Calculated properties

Compound	Symmetry	Case	Theory	Remark	Calculated opt. band gap [eV]	measured
EuCdGeSe4	Ama2	on the r2SCAN+rVV10 structure	r2SCAN+rVV10 with independent particles and HSE06's gap, where absorption reaches 1 per μm	-	1.67	band gap = 2.25 eV
sillenite Bi₁₂TiO₂₀	-	r2SCAN-optimized structure	r2SCAN with independent particles and HSE06's gap, where absorption reaches 1 per μm	by direct transitions alone, 0.43 eV above the indirect gap	3.95	band gap = 3.1 eV (sillenite, single crystal)